Ba2TiO4 (P21/c): theory against experiment

### Density
| source | value | notes |
|---|---|---|
| HSE | 5.15 g/cm³ | calculated |
| r2SCAN+rVV10 | 5.25 g/cm³ | calculated |
| GGA-PBEsol | 5.29 g/cm³ | calculated |
| r2SCAN+U | 5.14 g/cm³ | calculated |
| r2SCANh | 5.18 g/cm³ | calculated |
| r²SCAN | 5.16 g/cm³ | calculated |
| lab | 5.3 g/cm³ | pycnometric |

### Formation energy
| source | value | notes |
|---|---|---|
| B3LYP | -3.323 eV/atom | calculated |
| GGA-PBE | -3.034 eV/atom | calculated |
| DFT-LDA | -3.331 eV/atom | calculated |
| BEEF-vdW, with its ensemble's spread | -3.107 eV/atom | calculated |
| GGA-PBEsol | -3.094 eV/atom | calculated |
| vdW-DF3-opt2 | -3.245 eV/atom | calculated |
| SCAN | -3.323 eV/atom | calculated |
| r2SCAN+rVV10 | -3.339 eV/atom | calculated |
| SevenNet-l3i5 (machine-learned potential) | -3.023 eV/atom | calculated |
| r²SCAN | -3.286 eV/atom | calculated |
| HSE | -3.123 eV/atom | calculated |
| BEEF-vdW | -3.107 eV/atom | calculated |
| MACE-MPA-0 (machine-learned potential) | -3.155 eV/atom | calculated |
| PBE0 | -3.152 eV/atom | calculated |
| lab | -2243 kJ/mol, or -3.321 eV per atom | formation enthalpy |
| lab | -2233.4 kJ/mol, or -3.3068 eV/atom | formation enthalpy, monoclinic, 298 K |

### Heat capacity at 300 K
| source | value | notes |
|---|---|---|
| r²SCAN | 145.6 J/(K mol Ba2TiO4) | calculated |
| lab | 149 J/(mol K) | heat capacity, 298 K |
| lab | 36.48 cal/(mol K) | heat capacity, 298 K |

### Volume
| source | value | notes |
|---|---|---|
| PBE+D3 | 17.67 Å³/atom | calculated |
| GGA-PBEsol | 17.32 Å³/atom | calculated |
| rev-vdW-DF2 | 17.65 Å³/atom | calculated |
| PET-OMATPES (a learned potential that was trained on r2SCAN), at its own relaxed structure and not DFT's | 17.78 Å³/atom | calculated |
| r²SCAN | 17.77 Å³/atom | calculated |
| DFT-LDA | 16.7 Å³/atom | calculated |
| r2SCAN+rVV10 | 17.47 Å³/atom | calculated |
| BLYP | 18.97 Å³/atom | calculated |
| PBE0 | 17.78 Å³/atom | calculated |
| HSE06+D3 | 17.09 Å³/atom | calculated |
| r2SCAN+U | 17.82 Å³/atom | calculated |
| rVV10 | 18.05 Å³/atom | calculated |
| HSE | 17.81 Å³/atom | calculated |
| GGA-PBE | 18.19 Å³/atom | calculated |
| lab | 17.65 Å³/atom | diffraction |
| lab | 17.61 Å³/atom | diffraction |